PBEsol+DMFT run on Heusler Co₂MnSb (Fm3̄m), pressurized to 6 GPa finished: largest screened d-shell local moment in the paramagnetic phase = 3.545 μB, maximum short-time (τ = 0) d-shell moment = 3.689 μB
r²SCAN+rVV10 run on KPuCl₆ (C2/m) finished: average Bader volume of K = 23.2 Å³, average Bader volume of Pu = 16.6 Å³, average Bader volume of Cl = 32.4 Å³
r²SCAN+rVV10 run on Rb₆Ta₄S₂₅ (C2/c) finished: E_f = -0.9 eV atom⁻¹
r²SCAN run on IrCo₄Cu₃Al₈ (Pmm2), lithium incorporated on the copper sublattice (next to 8 Al, 5 Cu and 1 Ir), 1 of 6 replaced finished: D(E) averaged from about 0.4 eV below to about 0.4 eV above E_F = 0.286 states/eV per atom, spin polarisation near the Fermi level = 10.78 %, total spin moment m_s of the cell = 4.843 μB, maximum site-projected spin moment = 1.065 μB
GGA-PBEsol run on In₄Te₃ (Pnnm) finished: volume per atom = 31 Å^3/atom [observed: volume 31.62 Å³/atom (diffraction)]
r²SCAN+rVV10 run on LiAsSe₂ (Cc) finished: crystallographic density D_x = 4.54 g cm⁻³, energy relative to competing phases = -22 meV atom⁻¹, E_coh per atom = 3.16 eV atom⁻¹
r²SCAN+rVV10 run on a-Se-Ge-Ga (34 at.% Ge and 24 at.% Ga, balance Se) (remark: a learned potential made the glass) finished: phonon heat capacity C_v(500 K) in the harmonic approximation = 0.328 J/g·K, phonon heat capacity C_v(600 K) in the harmonic approximation = 0.330 J/g·K
r²SCAN+rVV10 shifted to the HSE06 gap run on Ag₃At₂Cl (Imm2) finished: calculated offset of the absorption onset above the band gap = 0.68 eV, E_onset (direct absorption, α = 10/μm) = 3.12 eV, direct absorption coefficient at 589 nm = 2.6 per μm, limiting efficiency of a 0.5-micrometre-thick solar cell based on the direct absorption spectrum = 14.5 %
WC run on Al5Sb2As3 (Cm) finished: electron effective mass = 0.33 mₑ
r²SCAN run on BaNdCuO2(BO3) (P4bm), at 600 K finished: κ_ph ∥ a = 2.1 W/mK, phonon thermal conductivity along b = 2.1 W/mK, κ_L,c = 1.0 W/mK
r²SCAN run on LaZn (Pnma) finished: real relative permittivity (n² − k²) at 633 nm = -7.4, imaginary part of the dielectric function at 633 nm = 29
r²SCAN run on BaMg3Ga2 (C2/m) finished: average Bader volume of Ba = 30.7 Å³, average Bader volume of Mg = 10.2 Å³, average Bader volume of Ga = 46.0 Å³
r²SCAN + SOC run on C₈H₁₀CdK₂N₂ (C2/c), valence-band holes finished: S (600 K, doping 1e+18 cm⁻³) = 713 μV K⁻¹, S (600 K, doping 1e+19 cm⁻³) = 515 μV K⁻¹, S (600 K, doping 1e+20 cm⁻³) = 315 μV K⁻¹, S (600 K, doping 1e+21 cm⁻³) = 112 μV K⁻¹
r²SCAN+rVV10 run on FeS6F2 (P-1) finished: 44 component of the elastic stiffness tensor in Voigt notation = 23.5 GPa, 55 component of the elastic stiffness tensor in Voigt notation = 11.1 GPa, 66 component of the elastic stiffness tensor in Voigt notation = 6.0 GPa, 14 component of the elastic stiffness tensor in Voigt notation = 5.9 GPa, 15 component of the elastic stiffness tensor in Voigt notation = -0.5 GPa, 16 component of the elastic stiffness tensor in Voigt notation = -5.3 GPa
the Boltzmann equation for a metal (r²SCAN, scaled by Ziman's formula, with PBEsol's spin-orbit correction) run on Hf₄ZrAl₃C₇ (P3m1), spin-orbit: if heavy finished: r2SCAN Ziman electron-phonon resistivity at 77 K, SOC-corrected where applicable = 2.37 uOhm cm
r²SCAN run on CaAgAs (P6̄2m), (101̄0) surface plane, top layer a half-occupied layer of CaAgAs, then Ag finished: mean of the two principal surface stresses (tension positive) = 0.2 N/m